First-principles data

DFT-HSE06 run on Sm2O3 (space group Ia-3), no spin (remark: 4f levels left out) finished: calculated least direct gap = 5.32 eV [expt.: Sm2O3 (cubic bixbyite, Ia-3): band gap 4.81 eV (powder, diffuse reflectance)]